compound, symmetry, case, method, remark, result, experimental value
C9H11N3O2S, P-1, -, r²SCAN+rVV10, -, average volume per atom 9.4 A^3/atom, -
strontium manganese oxide Sr₃MnO₅, No. 140, -, r²SCAN+U shifted to the HSE06 gap, -, long-wavelength refractive index 1.98; ε_inf 3.93; optical constant n at 589 nm 2.07; double refraction at long wavelengths 0.098; optical anisotropy Δn (589 nm) 0.113; reciprocal dispersive power 10, -
yttrium vanadium oxide YV₂O₆, No. 162, -, WC, -, calculated energy band gap 0.00 eV, -
Bi₂In₄S₉(100) [P2₁/m]/SiS₂(010) [Ibam] interface, -, -, r²SCAN+rVV10, -, interface separation energy 0.14 J/m^2; minimum distance across the interface d_min 3.48 Å; interface dipole barrier 0.33 eV, -
FrCaBr3, Pm-3m, -, r²SCAN+rVV10 shifted to the HSE06 gap, -, long-wavelength refractive index 1.76; ε_inf 3.10; optical constant n at 589 nm 1.79; reciprocal dispersive power 35; photon energy hν at the 1 per micron onset of direct absorption 5.76 eV; calculated energy difference ΔE (absorption onset minus band gap) 0.23 eV, -
lithium lanthanum osmium oxide LiLa₂OsO₆, No. 14, -, DFT (r2SCAN), -, slope of Eg versus pressure -19.5 meV/GPa; calculated volume deformation potential of the band gap aV 2.00 eV; calculated change in the smallest direct energy gap per unit volumetric strain 2.00 eV; fractional change in magnetic moment per fractional change in volume 0.16; bulk modulus 103 GPa, -
rubidium titanium fluoride Rb₂TiF₆, No. 186, -, DFT (r2SCAN), -, ⟨V_Bader⟩(Rb) 24.6 Å3; ⟨V_Bader⟩(Ti) 6.4 Å3; ⟨V_Bader⟩(F) 15.6 Å3, -
lithium platinum bromide Li₂PtBr₅, No. 63, -, r²SCAN+rVV10, -, monolayer thickness excluding van der Waals radii 5.05 Å; stacking period per layer in the parent crystal 6.42 Å; shortest interlayer contact 3.13 Å, -
junction between Si₀.₃₁₂₅Ge₀.₆₈₇₅ and Ge grown on Ge(110), -, -, HSE06 with spin–orbit coupling, -, conduction band offset of Ge with respect to Si₀.₃₁₂₅Ge₀.₆₈₇₅ 0.030 eV; valence band offset of Si₀.₃₁₂₅Ge₀.₆₈₇₅ with respect to Ge -0.207 eV; calculated band gap Eg of Si₀.₃₁₂₅Ge₀.₆₈₇₅ 0.893 eV; calculated band gap Eg of Ge 0.716 eV, -
sodium tungsten oxide Na₅WO₆, No. 12, -, DFT (r2SCAN), -, density of states at the Fermi energy 0.38 per eV per atom, -
Hg2PuCl8, P-1, -, r²SCAN+rVV10, -, intralayer hole effective mass 3.5 mₑ; mdh* 2.9 mₑ; effective density of states at the valence band edge at 300 K 1.3e+20 per cm³; spacing between the uppermost valence band and the next one of like spin 0.01 eV; energy distance to the opposite-spin VBM 0.14 eV, -
ordered Ba₀.₅Ca₀.₅Te₂, No. 125, -, r²SCAN and r²SCAN+rVV10, -, frequency of the highest polar LO mode 205 cm-1, -
hafnium molybdenum vanadium carbide HfMo₂VC₄, No. 139, -, DFT (PBEsol), -, lowest optical-branch frequency at the BZ center (negative for an imaginary mode) 139.7 cm-1, -
Hf₆NO, No. 148, -, DFT (PBEsol), -, DOS near EF (about ±0.4 eV) 0.553 states/eV per atom, -
calcium ferrite-type CaAl₂O₄, No. 62, "oxygen diffusion via vacancies, ion charge: -2, path: the easiest", r²SCAN on a learned potential's paths, -, migration barrier 0.92 eV, -
lead zirconium oxide PbZrO₃, No. 167, -, hybrid DFT (HSE06), -, ε_inf 5.58; real part of the refractive index 2.36; optical birefringence 0.037; R (below Eg) 0.164; electronic part of the polarisability (αel) 10.2 Å³ per formula unit, "PbZrO3 (Pbam): electronic permittivity 4.8, refractive index 2.16 (at 589 nm, least principal value)"
GeSbTe3, P21/m, "sheet, 2 layers", r²SCAN+rVV10, -, energy of cleavage 0.37 J/m^2, -
RhTe₆I₃, No. 167, "iridium replacing rhodium, site fraction 1/4", r²SCAN+rVV10, -, ΔE_sub 0.28 eV, -
CoSi/Ge(111) Schottky contact, -, -, DFT (r2SCAN), -, specific interfacial energy 1.55 J/m^2, -
Sn₃O₄F₄, No. 60, -, DFT (r2SCAN), -, high-frequency dielectric constant ε∞ (r2SCAN) 3.17, -
TiCo₄Cu intermetallic, No. 216, lattice fixed to that of TiCo₄Pt, revTPSS, doubtful, DOS near EF (about ±0.2 eV) 1.175 states/eV per atom; spin polarization near the Fermi level -66.55 %; largest single-site spin moment (m_max) 1.426 Bohr magnetons, -
CsFeSbCl₆, No. 5, -, r²SCAN+U+rVV10 shifted to the HSE06 gap, -, photon energy hν at the 1 per micron onset of direct absorption 3.70 eV; calculated energy difference ΔE (absorption onset minus band gap) 0.14 eV; photon energy hν at the 10 per micron onset of direct absorption 4.42 eV; direct-transition absorption coefficient α(589 nm) 0.00 per μm; ideal solar cell efficiency for a 0.5 μm thick absorber with direct absorption only 0.5 %, -
"MgSiAs₂(001) [I4̄2d] deposited on InGaP₂(001) [P4̄m2] [zincblende (100)], fit 3", -, -, hybrid DFT (HSE06), not checked against measurements, valence band offset of MgSiAs₂ with respect to InGaP₂ 0.14 eV; conduction band offset of MgSiAs₂ with respect to InGaP₂ 0.09 eV, -
Fm-3m Mg2Si(110) on F-43m BeSe(110), -, -, r²SCAN+rVV10 with HSE06 band edges, -, valence band offset of Mg₂Si with respect to BeSe 1.46 eV; conduction band offset of Mg₂Si with respect to BeSe -1.34 eV, -
Mg₆PdGa₂ intermetallic, No. 189, -, DFT (r2SCAN), -, width of the hyperbolic frequency range 0.00 eV; interband ε2 averaged over 800–2500 nm 60, -
"a-Ge–Te–Se (21 at.% Ge, 58 at.% Te and 21 at.% Se)", -, -, DFT (r2SCAN), a learned potential made the glass, static relative permittivity εr 20.563, -
lanthanum zinc aluminum oxide LaZnAl₁₁O₁₉, No. 186, -, DFT (r2SCAN), -, density of states effective mass for electrons 30 mₑ; effective density of states in the conduction band at 300 K 4e+21 per cm³; energy separation between the two lowest conduction bands 0.00 eV; mh* 5.3 mₑ; mdh* 10 mₑ; effective density of states at the valence band edge at 300 K 7.9e+20 per cm³, -
CaF2-type PtAl₂, -, under uniaxial strain of -2.4% in the [001] direction, LAK, -, average volume per atom 17.2 A^3/atom, unstrained PtAl2 (Fm-3m): volume 17.20 Å³/atom (diffraction)
Fr₃OAt, No. 194, -, r²SCAN+rVV10, -, 2p orbital population per O atom (occupied states) 5.4; band center ε_2p − E_VBM of occupied O states -0.15 eV; 6p orbital population per At atom (occupied states) 5.7; band center ε_6p − E_VBM of occupied At states -2.49 eV, -
C₄H₁₀CaN₈O₆, No. 2, -, r²SCAN+rVV10, -, calculated energy band gap 1.96 eV, -
Y3Pd5, P-62m, -, DFT (r2SCAN), -, ⟨V_Bader⟩(Y) 14.9 Å3; ⟨V_Bader⟩(Pd) 23.3 Å3, -
Heusler HoPd₂Sn, -, -, DFT (r2SCAN), -, imaginary part of the interband dielectric function at 0.5 eV 41; imaginary part of the interband dielectric function at 0.75 eV 36; imaginary part of the interband dielectric function at 1 eV 22; imaginary part of the interband dielectric function at 1.25 eV 25; imaginary part of the interband dielectric function at 1.5 eV 27; imaginary part of the interband dielectric function at 2 eV 13, -